Computed values

Q: What does r2SCAN give for Sc$_{3}$Cu$_{9}$Ga$_{2}$ (No. 71)?
A: The C$_{abs}$/V of a small sphere in water (400–700 nm) is 23 μm²/μm³ and the C$_{abs}$/V of a small sphere in water (700–1350 nm) is 4.0 μm²/μm³.

Q: What does r2SCAN give for MnB (No. 63) (remark: doubtful)?
A: The mean atomic volume is 8.4 Å³/atom.
In experiments on MnB (Pnma), the volume is 8.59 Å³/atom (300 K, diffraction).

Q: What does r2SCAN shifted to the HSE06 gap give for RbCN$_{3}$O$_{6}$ (No. 14)?
A: The refractive index n for 589 nm light polarised almost normal to the a–b plane is 1.78, the index of refraction for b-polarized light (589 nm) is 1.83 and the refractive index for 589 nm light polarised at an angle of 8° to the a-axis is 2.01.

Q: What does r2SCAN give for LaAgMo2O8 (I-4)?
A: The splitting of the top two valence bands is 0.00 eV.

Task: estimate the PBEsol+SOC result for Y3Au2 (P4/mbm).
Answer: (1/ρ)(dρ/dT) at 300 K 0.34 % per K, specific electrical resistance at 77 K 49 μΩ-cm, 8 nm wire resistivity at 300 K along the best of three axes 150 μΩ-cm, current-weighted carrier mean free path ℓ (300 K) 1.5 nm, Drude lifetime τ$_{D}$ at T = 300 K 8.3 fs and electronic thermal conductivity LσT at 300 K (Wiedemann–Franz) 3.2 W/(m K)

Task: estimate the r2SCAN result for Nd$_{3}$Ga$_{5}$O$_{12}$ garnet.
Answer: Pugh's ratio B/G 2.03, longitudinal wave velocity 6.55 km/s, transverse sound velocity 3.57 km/s, average elastic wave velocity v$_{m}$ 3.98 km/s, characteristic Debye temperature Θ 514 K and amorphous limit of the lattice thermal conductivity 1.4 W/(m K)
Experimentally, Nd3Ga5O12 (Ia-3d) has a longitudinal speed of sound of 6.487 km/s (garnet, cubic, 293 K, Hill average of single-crystal constants, ultrasonic pulse), a transverse speed of sound of 3.554 km/s (garnet, 293 K, Hill average of single-crystal elastic constants, ultrasonic pulse) and a Debye temperature of 513.4 K (garnet).

Q: What does r2SCAN+rVV10 give for CdBeSe$_{2}$ (No. 33)?
A: The formation energy is -0.81 eV atom⁻¹.

Q: What does HSE06 give for the (01-18) surface of CrBO3 (R-3c) (ending in O over CrBO, from the bulk band edges)?
A: The surface ionization potential is 7.40 eV.

Task: estimate the SOGGA result for Ba$_{2}$LuO$_{3}$F (No. 129).
Answer: mean atomic volume 17.5 Å³/atom

Task: estimate the r2SCAN+rVV10 result for P6/mmm HfB$_{2}$(10-11) on top of P2/c ScNbO$_{4}$(010) (remark: this method failed a lab check: work of separation).
Answer: ideal work of separation (W$_{sep}$) 1.46 J m-2

Task: estimate the TM result for NbNi (Pmma).
Answer: formation energy -0.13 eV atom⁻¹
When NbNi (phase not stated) is measured, the formation enthalpy is -45.2 kJ/mol.

Q: What does PBEsol give for HfRh$_{2}$Cu (No. 123)?
A: The Debye temperature from elastic wave velocities is 372.0 K.

Q: What does r2SCAN give for CoInCrS$_{3}$ (No. 11) (remark: without LO-TO splitting)?
A: The maximum zone-center phonon frequency (no LO-TO splitting) is 367 1/cm.

Q: What does r2SCAN give for La$_{2}$PtZn (No. 11)?
A: The La 5d contribution to N(E$_{F}$) in states per eV per La atom is 0.89, the La 4f contribution to N(E$_{F}$) in states per eV per La atom is 0.098, the Pt 5d contribution to N(E$_{F}$) in states per eV per Pt atom is 0.11 and the Zn 3d contribution to N(E$_{F}$) in states per eV per Zn atom is 0.008.

Task: estimate the r2SCAN result for MnCoP (No. 62).
Answer: highest magnetic moment on any atom 3.15 μB, magnitude of the spin polarisation P at the Fermi energy 48 % and energy advantage of parallel spin alignment over the best alternative arrangement 49 meV per magnetic atom

Q: What does HSE06+SOC give for electrons as charge carriers in MgPdF$_{6}$ (No. 148) (remark: The electrons are so heavy that they may hop rather than move in bands, which the calculation assumes)?
A: The S (300 K, doping 1e+18 cm⁻³) is -784 μV K⁻¹, the S (300 K, doping 1e+19 cm⁻³) is -586 μV K⁻¹, the S (300 K, doping 1e+20 cm⁻³) is -388 μV K⁻¹ and the S (300 K, doping 1e+21 cm⁻³) is -194 μV K⁻¹.

Task: estimate the r2SCAN+U result for CoFe$_{5}$(PO$_{4}$)$_{6}$ (No. 146).
Answer: site-projected magnetic moment of Co -3.02 μB

Q: What does r2SCAN give for ScMgSn$_{2}$ (No. 123)?
A: The mean atomic volume is 22.7 Å³/atom.

Q: What does PBEsol give for LaPtN (P42/mmc)?
A: The elastic modulus C$_{33}$ is 159.5 GPa, the elastic modulus C$_{44}$ is 36.83 GPa, the direction-averaged Drude plasma frequency is 2.133 eV, the Drude ħω_p (ab-plane component) is 2.231 eV, the bare c-axis plasma frequency ω$_{p}$,c is 1.922 eV and the orientationally averaged ρλ figure of merit is 33.63 10⁻¹⁶ Ω m².

Task: estimate the HISS+SOC result for MgCd$_{2}$S$_{2}$Te (11-20) (No. 156) (6.4 Å film).
Answer: computed E$_{g}$^dir 2.775 eV

Q: What does r2SCAN give for a randomly substituted solid solution of MnRh$_{0.5}$Pt$_{0.5}$ (No. 221)?
A: The average first-neighbour Mn–Pt interatomic distance is 2.67 angstrom and the average first-neighbour Mn–Rh interatomic distance is 2.65 angstrom.

Q: What does r2SCAN give for glassy Al$_{14.2}$Mg$_{11.5}$Hf$_{9.9}$Ti$_{4}$O$_{60.5}$ (remark: a learned potential made the glass)?
A: The low-frequency dielectric constant is 13.556.

Task: estimate the r2SCAN result for Ba$_{2}$PN$_{3}$ (No. 2) (at 300 K).
Answer: lattice thermal conductivity κ$_{L}$ 1.8 W/(m K), lattice thermal conductivity κ$_{l}$ in the absence of isotopic disorder 1.8 W/(m K), lattice thermal conductivity at a grain size of 100 nm 1.5 W/(m K), thermal diffusivity due to phonons 1.0 mm²/s, isochoric volumetric heat capacity 1.80 MJ/(m³ K) and heat-capacity-weighted anharmonic phonon linewidth as a percentage of frequency 3.1

Task: estimate the r2SCAN result for ordered Rb$_{0.5}$Li$_{0.5}$F (No. 63).
Answer: lowest ω$_{opt}$(Γ) (< 0 if imaginary) 80.07 1/cm, mean electronic dielectric constant ε$_{∞}$ 2.038 and orientationally averaged refractive index in the long-wavelength limit 1.427

Q: What does r2SCAN+rVV10 give for BaCaHgBi₂ (Cmc2₁)?
A: The solar absorptance of an opaque sample is 55 %, the T$_{lum}$ (film thickness 10 nm) is 21 %, the hyperbolic bandwidth is 0.00 eV and the mean imaginary part of the interband dielectric function from 800 to 2500 nm is 4.8.

Q: What does PBEsol give for alpha-CsCl (No. 221)?
A: The isotropic modulus of rigidity is 10.8 GPa, the Young's modulus of a randomly oriented polycrystal is 27.2 GPa, the effective isotropic Poisson ratio is 0.256, the elastic modulus C$_{11}$ is 37.6 GPa, the elastic modulus C$_{12}$ is 9.0 GPa and the elastic modulus C$_{13}$ is 9.0 GPa.
In the lab, it shows a shear modulus of 10 GPa (cubic, 293 K, polycrystal average from single-crystal data), a Young's modulus of 25 GPa (cubic, polycrystal, 293 K), a Poisson's ratio of 0.265 (CsCl type, 286 K, Hill average from single-crystal constants, ultrasonic pulse), a C11 of 36.83 GPa (single crystal, 286 K) and a C12 of 9.2 GPa (cesium chloride).

Task: estimate the PBEsol+DMFT at 600 K with a fixed double counting, paramagnetic result for Ti$_{8}$C (No. 225) (double counting: fixed, bands: pbesol, kelvin: 600).
Answer: DMFT gap in the paramagnetic phase 0.0 eV, DMFT mass renormalization 1.20, linear specific-heat coefficient γ (DMFT, per f.u.) 27.0 mJ/(mol K²), max. long-lived local moment m$_{z}$ (DMFT, PM phase) 0.26 μB and largest DMFT instantaneous on-site magnetic moment (z component) 1.69 μB

Q: What does r2SCAN+rVV10 give for NaLi2AsI6 (R3)?
A: The formation energy is -0.88 eV atom⁻¹.

Task: estimate the r2SCAN result for ErPd₃S₄ (Pm3̄n).
Answer: phonon cutoff energy 47 meV

Q: What does HSE06 give for VRuP (No. 216)?
A: The computed electronic band gap is 1.14 eV.

Q: What does r2SCAN+SOC give for NaTaN$_{2}$ (No. 166)?
A: The electrical conductivity per relaxation time σ/τ of the undoped material at 900 K is 0.00083 ×10¹⁸ per Ω m s.

Task: estimate the r2SCAN result for orthorhombic perovskite SrNbO$_{3}$.
Answer: smallest eigenvalue of the plasma frequency tensor 4.63 eV, intermediate-to-maximum principal plasma frequency ratio 0.99, solar absorptivity of a planar surface 36 %, luminous transmittance in daylight (10 nm film) 97 %, −ε$_{1}$/ε$_{2}$ at 633 nm 3.70 and R at 633 nm 77 %